DFT results

r2SCAN+rVV10 gives Ga2Mg2S4Se (P-3m1, #164) (600 K) a frequency below which heat is carried in 100 nm grains (50%) of 83 cm-1 and a frequency below which heat is carried in 100 nm grains (90%) of 133 cm-1.
r2SCAN+rVV10 gives Rh2Pt7 (P-31m) a bulk modulus of 266 GPa.
r2SCAN gives CeH4Ru (Cmcm, #63) a formation energy of -0.51 eV/atom.
r2SCAN+rVV10 predicts that La4NRu (C2/m, #12) has a field gradient Vzz (Ru) of 9.52 ×10²¹ V/m², a field gradient's asymmetry (Ru) of 0.13, a quadrupole coupling size (Ru) of 106 MHz, a highest NQR line (Ru) of 31.7 MHz, a field gradient Vzz (N) of -2.52 ×10²¹ V/m² and a field gradient's asymmetry (N) of 0.04.
r2SCAN predicts that AlSi2Ti2 (P4/mbm, #127) has a field gradient's asymmetry (Si) of 0.02.
r2SCAN gives LaRu2Y2 (P4/mbm, #127) an interband ε2 (0.5 eV) of 32, an interband ε2 (0.75 eV) of 40, an interband ε2 (1 eV) of 48, an interband ε2 (1.25 eV) of 47, an interband ε2 (1.5 eV) of 40 and an interband ε2 (2 eV) of 26.
HSE06 predicts that Na3BiPu2Te6 (C2/m) has a computed least direct gap of 1.95 eV.
r2SCAN gives a HgMg2Se4Zn(102) slab (I-42m, #121) a surface energy of 0.42 J/m2.
HSE06 predicts that AgGaHg2Te4 (I-42m, #121) has a computed band gap of 0.61 eV.
r2SCAN gives Cu2K2S4U (C2/m, #12) an electrons per atom (filled shells, K 3p) of 6.0, a band centre from the valence band top (filled shells, K 3p) of -14.86 eV, an electrons per atom (filled shells, Cu 3d) of 9.7, a band centre from the valence band top (filled shells, Cu 3d) of -2.57 eV, an electrons per atom (filled shells, U 6d) of 2.5 and an electrons per atom (filled shells, U 5f) of 2.9.
r2SCAN+rVV10 gives CaTe4Y2 (P2/m, #10) (300 K) a lattice thermal conductivity of 3.7 W/(m K), an isotopically pure lattice thermal conductivity of 3.7 W/(m K), a lattice thermal conductivity in 100 nm grains of 2.6 W/(m K), a lattice thermal diffusivity of 3.1 mm²/s, an isochoric heat capacity of 1.18 MJ/(m³ K) and a heat capacity weighted anharmonic linewidth percent of frequency of 1.2.
GW (G0W0@r2SCAN) gives As2Bi2Cs5In2Rb (C2/m, #12) (start: r²SCAN) a computed band gap of 1.17 eV.
r2SCAN+rVV10 predicts that LaSbY (I4/mmm, #139) has a sizes of spin moments (with spin-orbit coupling, La) of 0.31 μB, a sizes of spin moments (with spin-orbit coupling, Y) of 0.45 μB and a net spin moment (with spin-orbit coupling) of 1.52 μB per formula unit.
r2SCAN predicts that Pt3S8Ta2 (Pbam, #55) has an electron Frohlich coupling of 0.380, an electron polaron binding of 6.6 meV, an electron polaron mass of 0.58 m_e, a hole Frohlich coupling of 0.662, a hole polaron binding of 12 meV and a hole polaron mass of 2.2 m_e.
HSE06+D3 predicts that geikielite (MgTiO3) (R-3) has a formation energy of -3.15 eV/atom. Experiment gives it a formation enthalpy of -1570 kJ/mol (298 K, Kubaschewski's thermochemical tables).
r2SCAN+rVV10 shifted to the HSE06 gap gives PbC12N4H10Cl2 (P-1, #2) an onset of direct absorption at 1 per μm of 2.95 eV, a computed onset above band gap of 0.14 eV, an onset of direct absorption at 10 per μm of 3.63 eV, a direct absorption at 589 nm of 0.00 per μm and an efficiency of an ideal solar cell 0.5 μm thick by direct absorption of 4.8 %.
r2SCAN predicts that S3TaTl (Pnma, #62) (remark: without LO-TO splitting) has a highest zone-center phonon frequency of 441 cm-1.
r2SCAN predicts that a CTaV2(010) slab (Cmcm, #63) (C termination above 2 V) has a work function of 4.35 eV.
PET-OMat-S (machine-learned potential) gives CaN6 (P21/m, #11) a formation energy of -0.23 eV/atom. Experimentally, CaN6 (Fddd) has a formation enthalpy of 0.0217 eV/atom (298 K).
r2SCAN gives Eu2(CN2)Cl2 (C2/m) a bulk modulus of 48 GPa.
r2SCAN predicts that Co3Ru (P-6m2) has a mean linear thermal expansion (100 K) of 8.7 ppm/K, a mean linear thermal expansion (200 K) of 12.8 ppm/K, a mean linear thermal expansion (300 K) of 13.9 ppm/K, a mean linear thermal expansion (400 K) of 14.3 ppm/K, a mean linear thermal expansion (500 K) of 14.6 ppm/K and a mean linear thermal expansion (700 K) of 14.8 ppm/K.
r2SCAN+U gives CoO8P2Pb (C2/m, #12) a nearest neighbours (P–O) of 1.53 Å and a nearest neighbours (Co–O) of 1.85 Å.
BEEF-vdW predicts that Bi substituting for Si in CuSiO3 (Pmma) (1 in 6) (remark: not the ground state; doubtful: the cell isn't fully relaxed) has a net spin moment of the cell of 5 μB and a largest spin moment on one atom of 0.612 μB.
r2SCAN+rVV10 predicts that C4H8ClCuOS (P21/c, #14) has a hole mass (along c) of 3.6 m_e and a hole mass (along b) of 11 m_e.
r2SCAN predicts that Ba2HN2 (C2/c, #15) has a lowest optical phonon at the zone centre (negative if imaginary) of 64.48 cm⁻¹.
rVV10 predicts that the point defect Mn(i)^× in At2Mn (C2/m, #12) (36-atom supercell) (remark: doubtful: the moment doesn't fit the electron count, so bands are partly filled on this k-mesh) has a computed widest gap near the Fermi level of 0.445 eV and a computed gap between filled and empty levels of 0.000 eV.
r2SCANh gives O4Y2 (P-3m1, #164) a static dielectric constant of 10.6.
r2SCAN gives O6Pt3Zn (Cmmm, #65) a bulk modulus of 221 GPa.
r2SCAN+U gives LaBi3Cr4O12 (Pm) a formation energy of -2.19 eV/atom.
PBEsol predicts that AlC2Hf (P4/mmm, #123) (+2.4% [001] uniaxial strain) has a lowest optical phonon at the zone centre (negative if imaginary) of 90.32 cm⁻¹.
r2SCAN predicts that Ag4MgY (C2/m, #12) has an elastic constant (C11) of 125 GPa, an elastic constant (C12) of 72.8 GPa, an elastic constant (C13) of 58.3 GPa, an elastic constant (C22) of 88.1 GPa, an elastic constant (C23) of 67.1 GPa and an elastic constant (C33) of 101 GPa.
r2SCAN predicts that Ca2(BO3)Cl (P21/c) has an electron Frohlich coupling of 2.40, an electron polaron binding of 139 meV, an electron polaron mass of 0.81 m_e, a hole Frohlich coupling of 8.30 and a mean longitudinal polar phonon of 56 meV.